Simulation summary

formula; symmetry; system; functional; remark; result; measured
tetragonal NbPSi; #139; -; r2SCAN; -; "volume-normalized absorption cross section of a small nanosphere in water (400–700 nm) 12 μm²/μm³; volume-normalized absorption cross section of a small nanosphere in water (700–1350 nm) 5.2 μm²/μm³"; -
tetragonal AgAl2GaSb2Te2; #115; -; r2SCAN+rVV10; -; magnetic moment per atom 0.00 μ_B/atom; -
tetragonal GaMg2Rh4Ti; #123; -; r2SCAN; -; "modulus of rigidity (G) 88.0 GPa; modulus of elasticity in tension 226 GPa; Poisson's ratio σ 0.29; crystallographic density D_x 8.47 g/cm³; modulus of hydrostatic compression 176 GPa; A^U 0.01"; -
hexagonal MoNi5; #189; under an applied pressure of 20 GPa; r2SCAN; -; atomic volume 10.4 Å³ per atom; -
orthorhombic CoCuY2; #38; -; r2SCAN; -; "free-carrier plasma frequency 3.56 eV; v_F,rms 3.84 ×10⁵ m/s; figure of merit ρ_0λ 16.3 ×10⁻¹⁶ Ω m²; lowest plasma frequency ω_p 2.75 eV; ħω_p (max) 4.11 eV; ρλ along the most favorable axis 12.1 ×10⁻¹⁶ Ω m²"; -
CuGaSi2O6; R3; +1% biaxial strain in the (0001) plane; PBEsol; doubtful: the gap is so narrow that the bands may be inverted; hole eff. mass (directional harmonic avg.) 3.841 m_e; -
tetragonal PRh3Y; #107; -; HSEsol+SOC; -; electronic density of states near the Fermi level (within about 0.2 eV) 0.341 states/eV per atom; -
hexagonal Na2O3Re; #193; -; r2SCAN shifted to the HSE06 gap; -; "refractive index extrapolated to infinite wavelength 2.14; high-frequency dielectric constant ε_∞ 4.58; index of refraction n for 589 nm light 2.28; long-wavelength Δn 0.444; birefringence at a wavelength of 589 nm 0.656; photon energy hν at the 1 per micron onset of direct absorption 3.35 eV"; -
TiSi2(010) [Cmcm]/LiF(100); -; -; r2SCAN+rVV10; -; "shortest interatomic distance across the interface 2.29 Å; interface dipole Δ 1.86 eV"; -
hexagonal AsMo; #194; -; PET-OMat-S (machine-learned potential); without LO-TO splitting; highest-frequency Γ mode without LO–TO splitting 293 cm⁻¹; -
orthorhombic GeHfSc3Si7; #25; -; r2SCAN; -; "3d orbital population per Sc atom (occupied states) 2.1; occupied Sc 3d band centre relative to E_F -2.08 eV; 5d orbital population per Hf atom (occupied states) 3.4; occupied Hf 5d band centre relative to E_F -2.91 eV; 4s orbital population per Ge atom (occupied states) 1.4; occupied Ge 4s band centre relative to E_F -8.76 eV"; -
orthorhombic O8Sc4Ti; #38; -; r2SCAN; -; calculated direct band gap 3.54 eV; -
Ba2Pd6Sb; C2/m; -; r2SCAN; -; "real part of the dielectric function at 633 nm 0.76; optical dielectric constant (imaginary part, 633 nm) 13"; -
hexagonal B2Re; #194; -; revTPSS; -; "a 2.883 Å; c-axis lattice parameter 7.468 Å"; a = 2.899, c = 7.493 Å (synchrotron powder XRD)
orthorhombic CdCs2Mg2S4; #72; -; HSE06; -; calculated direct band gap 3.97 eV; -
Ga4AlSb5; R3m; -; LDA; doubtful: the gap is so narrow that the bands may be crossed or inverted; calculated minimum vertical band gap 0.021 eV; Al0.2Ga0.8Sb (alloy, F-43m): band gap 0.94 eV (300 K, cast ingot, p-type 8.6e17 to 2.8e18 cm-3, optical)
tetragonal Al2BeS4; #121; temp. 600 K; r2SCAN; -; "median mean free path of heat-carrying phonons 54 nm; median speed of heat-carrying phonons 3.8 km/s; median lifetime of the phonons responsible for heat conduction 13 ps"; -
perovskite CaHfS3; -; S interstitial, defect formation energy minimized over growth conditions; r2SCAN with HSE06 band edges; further charges may be stable; defect formation enthalpy with the Fermi energy at midgap 1.47 eV; -
orthorhombic GeHfPt; #62; -; r2SCAN; -; "5d orbital population per Hf atom (occupied states) 3.1; occupied Hf 5d band centre relative to E_F -3.01 eV; 5d orbital population per Pt atom (occupied states) 8.9; occupied Pt 5d band centre relative to E_F -4.34 eV; 4s orbital population per Ge atom (occupied states) 1.3; occupied Ge 4s band centre relative to E_F -10.11 eV"; -
BaZn2GaP; I4mm; -; r2SCAN; -; "principal component of the electric field gradient at the phosphorus site 3.37 ×10²¹ V/m²; η_Q(P) 0.00"; -
trigonal PtSTe; #156; -; HSE06+D3(BJ); -; calculated bandgap 0.00 eV; -
(10-14)-oriented hexagonal GeSb4Te7 surface; #164; -; r2SCAN+D4; -; surface energy σ 0.34 J m⁻²; -
InGa4Sb5; Imm2; (100) surface, 8.8 Å film; HLE16; -; surface electron affinity 4.60 eV; -
Sc5Rh3; Cmmm; -; r2SCAN; -; "bare conduction-electron plasma energy E_p 3.08 eV; minimum Drude plasma frequency over polarization directions 2.40 eV; energy of the lowest plasmon mode 11.19 eV; LSPR quality factor −ε′/ε″ (λ = 633 nm) 0.11; solar absorptance of an opaque sample 44 %; daylight transmittance of a 10 nm film 31 %"; -